In the lab, V3Sn (Pm-3n) shows a formation enthalpy of -66.9 kJ/mol (cubic, 298 K). According to PET-OMat (a learned potential that was trained on PBE), at its own relaxed structure and not DFT's, A15 V3Sn has a formation energy of -0.07 eV per atom.
According to DFT-PBEsol, LaAlTeSe (space group Pm) has a volume of 26.2 Å³ per atom.
According to DFT-HSE06, Ca5MnCl12 (space group C2/m) has a calculated band gap of 5.72 eV.
At the DFT-r2SCAN level, RhPTe (space group P213) (at 300 K) shows a cubic forces at classical thermal displacements percent of harmonic of 12, a four phonon percent of heat carrying phonons scattering of 2 and a tunnelling percent of conductivity of 0.00.
According to r²SCAN+U, MnSbO4 (space group Cmmm) has an isochoric specific heat at 298 K of 0.450 J/(g K).
According to DFT-r2SCAN, a (001)-oriented surface of LaCO (space group C2/m) (top layer O, then La, from the bulk band edges) has a surface electron affinity of 2.04 eV.
In the lab, ScRu (Pm-3m) shows a formation enthalpy of -89 kJ/mol (by direct synthesis calorimetry). At the BLYP level, B2 ScRu shows a formation energy of -0.65 eV per atom.
According to r²SCAN+rVV10, Eu-151 Mossbauer data on potassium europium iodide K2EuI4 (space group Pbam) has an isomer shift against EuF3 (Eu) of -13.7 mm/s, a quadrupole coupling (Eu) of -6.50 mm/s, a field gradient Vzz (Eu) of -5.17 ×10²¹ V/m² and a field gradient's asymmetry (Eu) of 0.71.
According to r²SCAN+rVV10 with HSE06 band edges, Sb on the Ge site (Sb_Ge) in Tl2GeSe3 (space group P-1) has a zero phonon line (hole capture at charge 0) of 0.81 eV, a relaxation energy (hole capture at charge 0) of 0.37 eV, a mean phonon energy (hole capture at charge 0) of 17 meV, a lower bound on the Huang Rhys factor (hole capture at charge 0) of 22.3, a classical barrier to nonradiative capture (hole capture at charge 0) of 0.13 eV and an emission peak if radiative (hole capture at charge 0) of 0.44 eV.
At the r²SCAN+rVV10 level, a (010)-oriented surface of C10H12CdN4O4 (space group P-1) (top layer H, then C, 2 H and C, from the bulk band edges) shows a surface ionization energy of 5.76 eV.
At the DFT-r2SCAN level, Sc4Ni2Zn intermetallic (space group R-3m) shows a shear modulus of 28.0 GPa, a Young's modulus of 75.7 GPa, a Poisson ratio of 0.35, a density of 4.75 g/cm³, a hydrostatic bulk modulus of 85.7 GPa and a universal anisotropy index of 1.7.
According to DFT-HSE06, N on the O site paired with Lu on the Hf site (N_O–Lu_Hf) in m-HfO2 (remark: the host may rearrange around Lu_Hf–N_O(+2); another spin is within 0.1 eV) has a net spin moment (charge +2) of 0 μB.
At the PBEsol+DMFT at 600 K with a fixed double counting, paramagnetic level, Cr4Pd intermetallic (space group I4/m) (double counting: fixed, bands: pbesol, kelvin: 600) shows a paramagnet's gap by DMFT of 0.0 eV, a mass enhancement by DMFT of 1.40, an electronic heat capacity coefficient γ by DMFT, per formula unit of 26.5 mJ/(mol K²), a paramagnet's largest lasting local moment along one axis by DMFT of 0.41 μB and a largest instantaneous local moment along one axis by DMFT of 2.07 μB.
According to r²SCAN+U+rVV10, the titanium vanadium chloride TiVCl6 (space group P-31m) has a formation energy of -1.67 eV per atom.
As measured, InTe (I4/mcm) has a density of 6.29 g/cm³ (298 K) and a bulk modulus of 28.7 GPa (high-pressure diffraction). At the r²SCAN+rVV10 level, the indium telluride InTe (space group R3m) shows a shear modulus of 13.5 GPa, a Young's modulus of 33.8 GPa, a Poisson ratio of 0.25, a density of 5.63 g/cm³, a hydrostatic bulk modulus of 21.1 GPa and a universal anisotropy index of 1.1.
According to DFT-r2SCAN, LaPdZn2Ga intermetallic (space group Imm2) has a plasma frequency of 4.32 eV, a rms Fermi velocity of 5.07 ×10⁵ m/s, a resistivity times mean free path of 15.2 ×10⁻¹⁶ Ω m², a lowest plasma frequency of 4.12 eV, a highest plasma frequency of 4.49 eV and a resistivity times mean free path along best axis of 13.5 ×10⁻¹⁶ Ω m².
According to HSE06 with spin–orbit coupling, GaAs/In0.125Ga0.875As on In0.0625Al0.9375As(001) has an electron barrier from the first layer into the second of -0.143 eV, a hole barrier from the first layer into the second of -0.00296 eV, a calculated first layer's gap of 1.20 eV and a calculated second layer's gap of 1.06 eV.
At the DFT-r2SCAN level, the magnesium iron nickel carbide MgFeNi2C (space group P4/mmm) shows a density of 6.28 g/cm³.
According to r²SCAN+rVV10, a SiO2 (001) [P41212]/AgScO2 (01-12) junction has a work of separation of 0.489 J/m², a shortest distance across of 1.65 Å and an interface dipole of 1.22 eV.
At the r²SCAN with spin–orbit coupling level, holes in Na3TlO2 (space group Pnma) shows a highest power factor over relaxation time (300 K) of 11 ×10¹⁰ W/(m K² s), a highest power factor over relaxation time (600 K) of 19 ×10¹⁰ W/(m K² s) and a highest power factor over relaxation time (900 K) of 24 ×10¹⁰ W/(m K² s).
At the DFT-r2SCAN level, the scandium hafnium phosphide Sc3HfP4 (space group Cmmm) shows an electrons per atom (filled shells, Sc 3d) of 1.8, an electrons per atom (filled shells, Hf 5d) of 2.9, an electrons per atom (filled shells, P 3p) of 4.0 and a band centre from the Fermi level (filled shells, P 3p) of -3.43 eV.
According to DFT-PBEsol, CdZn3Te2S2 (space group Amm2) has an electron effective mass of 0.10 electron masses.
According to DFT-HSE06, the titanium vanadium tin oxide TiVSn2O8 (space group Immm) has a calculated band gap of 3.02 eV.
According to r²SCAN with spin–orbit coupling, electrons in the conduction band of aluminum chloride AlCl3 (space group C2/m) has a Seebeck coefficient at 900 K (doping 1e+18 per cm³) of -726 μV/K, a Seebeck coefficient at 900 K (doping 1e+19 per cm³) of -528 μV/K, a Seebeck coefficient at 900 K (doping 1e+20 per cm³) of -332 μV/K and a Seebeck coefficient at 900 K (doping 1e+21 per cm³) of -148 μV/K.
At the DFT-r2SCAN level, Ta3Ni2Ga intermetallic (space group P4/mmm) shows a density of 13.70 g/cm³, an energy above competing phases of 167 meV/atom, a cohesive energy of 6.17 eV/atom and a states at Fermi level of 0.87 per eV per atom.
According to DFT-r2SCAN, RhPt3 intermetallic (space group I4/mmm) has a permittivity at 633 nm (ε1) of -23 and a permittivity at 633 nm (ε2) of 26.
At the DFT-r2SCAN level, the lithium iron selenide LiFeSe2 (space group R-3m) (remark: doubtful) shows a density of states within about 0.2 eV of the Fermi level of 0.612 states/eV per atom and a largest spin moment on one atom of 3.724 μB.
At the DFT-r2SCAN level, the yttrium ruthenium oxide Y3RuO6 (space group R-3) (T = 300 K) shows a cubic forces at classical thermal displacements percent of harmonic of 13, a four phonon percent of heat carrying phonons scattering of 3 and a tunnelling percent of conductivity of 6.
According to r²SCAN+rVV10 with HSE06 band edges, O on the S site (O_S) in Nb2PS10 (space group P21212) (on the 4c site with fractional coordinates (0.19, 0.72, 0.07)) has a transition level above valence band (0/-2) of 1.28 eV and a transition level below conduction band (0/-2) of 1.07 eV.
At the DFT-r2SCAN level, the dysprosium aluminum carbide DyAl3C3 (space group P63/mmc) shows a distance to the next valence band of 0.21 eV.
According to r²SCAN with spin–orbit coupling, the potassium mercury titanium sulfide K2HgTiS4 (space group I-4) has a valence spin splitting of 26 meV and a conduction spin splitting of 0.00 meV.
At the DFT-HSE06 level, the calcium magnesium fluoride CaMg2F6 (space group C2/m) shows a calculated least direct gap of 9.36 eV and a calculated band gap with spin-orbit coupling of 9.35 eV.